## TaW6Mo in P4/mmm
AM05 results
electronic density of states near the Fermi level (within about 0.4 eV): 0.422 states/eV per atom

## BaCu2GeSe4 in P3121, Cr on Cu's site, in the growth that favours it most
r²SCAN+rVV10 with HSE06 band edges results
charge-state +1 formation energy (EF at the VB maximum): 0.77 eV
charge-state 0 formation energy (EF at the VB maximum): 1.46 eV
charge-state -1 formation energy (EF at the VB maximum): 3.52 eV

## HfNbO₄ in No. 119
AM05 results
min. optical phonon freq. at Γ (imag. as negative): 125.0 cm⁻¹

## calcium titanium oxide (CaTiO₃) in No. 148
r²SCAN results
average volume per atom: 12.1 A^3/atom
measured: CaTiO3 (Pnma): volume 11.17 Å³/atom (298 K, diffraction)

## NaGeSb in No. 156
PET-MAD-S 1.6+D3(BJ) (machine-learned potential) results
min. optical phonon freq. at Γ (imag. as negative): 109.0 cm⁻¹

## ScHf₂VC₄ in No. 10
PBEsol results
average volume per atom: 11.3 A^3/atom

## GdO(NO3) in Aem2
r²SCAN+rVV10 results
net magnetic moment μ: 0.00 μB per atom

## ZrIrPdIn in No. 216
r²SCAN results
reflection dip wavelength λ_dip: 540 nm
dip reflectivity R_dip: 40 %

## V₃Sb/ZnO(0001̄) interface
r²SCAN results
interfacial energy: -0.32 J m-2

## SrGe₂B₂O₈ in No. 62
r²SCAN results
electron effective mass: 0.54 mₑ

## Ag₂PtCuAl₂ in No. 5
r²SCAN+rVV10 results
E_f: -0.30 eV per atom

## PbCdIn₂Br₆ in No. 99
r²SCAN+rVV10 shifted to the HSE06 gap results
ordinary-ray index of refraction at a wavelength of 589 nm: 2.22
refractive index n in the crystallographic c direction at λ = 589 nm: 2.23

## Co₃Cu₃Sn₂ in No. 47, +2% [010] uniaxial strain
BLYP results
net magnetic moment μ: 0.16 μB per atom

## Nb(110)/LaOBr(001)
r²SCAN+rVV10 with HSE06 band edges results
n-type Schottky barrier: 1.15 eV

## NaInSb₂ in No. 39
r²SCAN+rVV10 results
average volume per atom: 30.7 A^3/atom

## MgIn₂Ga₉ in No. 123
r²SCAN results
spectral reflectance R(λ) at 450 nm: 89 %
spectral reflectance R(λ) at 550 nm: 88 %
spectral reflectance R(λ) at 633 nm: 87 %
spectral reflectance R(λ) at 650 nm: 87 %